r²SCAN gives Ti5Rh4Pt in P4/mmm a formation enthalpy of -0.8 eV per atom.

rVV10 predicts that V3CrSe8 in R-3m has an average DOS within approximately ±0.4 eV of the Fermi level of 0.638 states/eV per atom, a spin polarization around the Fermi energy of -17.74 %, a G_Hill of 19.01 GPa, a Hill-averaged Young's modulus of 48.19 GPa, an elastic modulus C11 of 95.12 GPa and an elastic modulus C12 of 11.68 GPa.

HSE predicts that a (11-20)-oriented surface of TiIrGe in P-6m2, #187 (film 6.4 angstroms in thickness) has an average DOS within approximately ±0.2 eV of the Fermi level of 0.477 states/eV per atom.

GGA-PBEsol gives TaTi3Co12 in Immm, #71 (1.5 GPa) an average DOS within approximately ±0.4 eV of the Fermi level of 1.286 states/eV per atom, a spin polarization around the Fermi energy of -38.43 % and a largest single-site spin moment (m_max) of 1.199 Bohr magnetons.

Eliashberg theory (on r²SCAN's linear response, with PBEsol's spin-orbit correction) gives CdSiTe3 in P-31m, #162 (spin-orbit: if heavy) an ω_log (r2SCAN, with any SOC correction) of 6.3 meV, a clean-limit London penetration depth (r2SCAN, with any spin-orbit correction) of 121 nm, a ξ_clean (r²SCAN, incl. spin-orbit coupling correction, if any) of 493 nm and a λ⟨ω²⟩ (r2SCAN, with any SOC correction) of 101 meV².

r²SCAN + spin-orbit coupling predicts that holes in YAgZnF6 in P-31c, #163 (remark: The holes are so heavy that they may hop rather than move in bands, which the calculation assumes) has a thermopower at 900 K for a doping level of 1e+18 cm⁻³ of 869 μV/K, a thermopower at 900 K for a doping level of 1e+19 cm⁻³ of 670 μV/K, a thermopower at 900 K for a doping level of 1e+20 cm⁻³ of 472 μV/K and a thermopower at 900 K for a doping level of 1e+21 cm⁻³ of 272 μV/K.

r²SCAN predicts that a (001)-oriented surface of Ag2HgGeO4 in Fmm2, #42 (terminated by a half layer of Ag, with 2 O beneath) has a mean surface energy γ of 0.83 J m⁻² and a half the trace of the mean surface stress tensor (tensile positive) of -1.2 N/m.

PET-OMat-S+D3(BJ) (machine-learned potential) predicts that a (11-20)-oriented surface of RbLaSe2 in R-3m, #166 (film 4.4 angstroms in thickness) has an E_surf of 0.6 J m⁻².

r²SCAN+rVV10 gives C8H12CuN6O6S2 in P21/c, #14 a mean atomic volume of 10 Å³ per atom.

r²SCAN predicts that ordered Ta0.5Nb1.5Se in C2/m, #12 has a number of electrons in occupied 5d states per Ta atom of 4.0, an E_F-referenced center of mass of the occupied Ta 5d partial DOS of -2.22 eV, a number of electrons in occupied 4d states per Nb atom of 4.3, an E_F-referenced center of mass of the occupied Nb 4d partial DOS of -2.46 eV, a number of electrons in occupied 4p states per Se atom of 4.3 and an E_F-referenced center of mass of the occupied Se 4p partial DOS of -5.04 eV.

r²SCAN predicts that Na3Ni2O6 in C2/m has a mean atomic volume of 10 Å³ per atom.

HSE gives Fe2TiSi in Cmcm, #63 a theoretical E_gap of 1.5 eV. As measured, Fe2TiSi (full Heusler L2_1, Fm-3m) has a band gap of 0.4 eV (film, 300 K, optical absorption).